| Crystal | Space group | System | Theory | Remark | Maximum zone-center phonon frequency (no LO-TO splitting) [cm⁻¹] | measured |
|---|---|---|---|---|---|---|
| orthorhombic Bi₂MgSr₂ | No. 36 | - | r2SCAN+rVV10 | without LO-TO splitting | 238 | - |
| triclinic C₂H₆N₁₀S₂ | No. 2 | P = 6 GPa | HSE06+D3(BJ) | without LO-TO splitting | 3215 | - |
| monoclinic InZnAgSe₃ | No. 8 | - | DFT-PBEsol | without LO-TO splitting | 227 | - |
| rhombohedral KNbO3 | R3m | - | DFT-PBEsol | without LO-TO splitting | 568 | highest zone-centre phonon = 600 cm⁻¹ (A1(TO) frequency) |